DFT results

According to r²SCAN, Nb₃WRe (Cmcm) has a V/N of 17 Å^3/atom.

According to r²SCAN, Ti₂GaSi (Amm2) has a V/N of 16 Å^3/atom.

According to AM05, EuGe2-type strontium digermanide has a V/N of 25 Å^3/atom. Experiment gives it a volume of 25.11 Å³/atom (diffraction).

At the GGA-PBEsol level, In₂Ga₂AsSb₃ (P3m1) shows a V/N of 30 Å^3/atom.

At the r²SCAN level, cubic perovskite BaRuO3 (Pm-3m) shows a V/N of 13 Å^3/atom. Experiment gives BaRuO3 (R-3m) a volume of 13.78 Å³/atom (diffraction).

According to r²SCAN, Mn8Co13As8 (I-4m2) has a V/N of 12 Å^3/atom.

At the r²SCAN level, ZrRuSi (P6̄2m) shows a V/N of 16 Å^3/atom. In experiments on it, the volume is 15.78 Å³/atom (diffraction).

According to r²SCAN+U+rVV10, TlAuVCl₆ (P1) has a V/N of 26 Å^3/atom.

According to r²SCAN+rVV10, Ba₂ZnAs₂ (Ibam) has a V/N of 30 Å^3/atom. When Ba2ZnAs2 (Ibam) is measured, the volume is 30.14 Å³/atom (200 K, diffraction).

At the r²SCAN level, a chemically disordered alloy of Sc₀.₇₃₃Ti₀.₂₆₇N (Fm3̄m) shows a V/N of 11 Å^3/atom.

According to GGA-PBEsol, L12 niobium trialuminide has a V/N of 16 Å^3/atom.

At the r²SCAN+rVV10 level, Ti₂Te₃ (P2₁/m) shows a V/N of 26 Å^3/atom.

According to r²SCAN, ScPt₂Zn (I4/mmm) has a V/N of 16 Å^3/atom.

At the r²SCAN-L level, hcp aluminum shows a V/N of 16 Å^3/atom. Experiment gives Al (Fm-3m) a volume of 16.60 Å³/atom (diffraction).

According to r²SCANh, Ge₃Si (P4̄m2) has a V/N of 22 Å^3/atom.

According to r²SCAN, Ti₃TaFe₂NiIrAs₄ (Pmm2) has a V/N of 15 Å^3/atom.

According to r²SCAN, LiY₂Si₂ (P4/mbm) has a V/N of 22 Å^3/atom.

At the GFN1-xTB (tight binding) level, zinc blende indium nitride ((001)-plane biaxial strain: -1.2%) shows a V/N of 17 Å^3/atom. Measurements on unstrained InN (P63mc) find a volume of 15.39 Å³/atom (diffraction).

According to AM05, RhAl (rhodium aluminide) (P4₂/mmc) has a V/N of 14 Å^3/atom.

At the r²SCAN level, SnGeC (Cmmm) shows a V/N of 23 Å^3/atom.

According to rev-vdW-DF2, WAg₂ (Immm) has a V/N of 16 Å^3/atom.

According to r²SCAN, Sc₈PSe₄S₃ (R3̄m) has a V/N of 19 Å^3/atom.

At the r²SCAN level, YCuSn (Pnma) shows a V/N of 21 Å^3/atom.

At the r²SCAN level, ZrSi₂ (zirconium disilicide) (Pnma) shows a V/N of 17 Å^3/atom. As measured, ZrSi2 (Cmcm) has a volume of 16.79 Å³/atom (diffraction).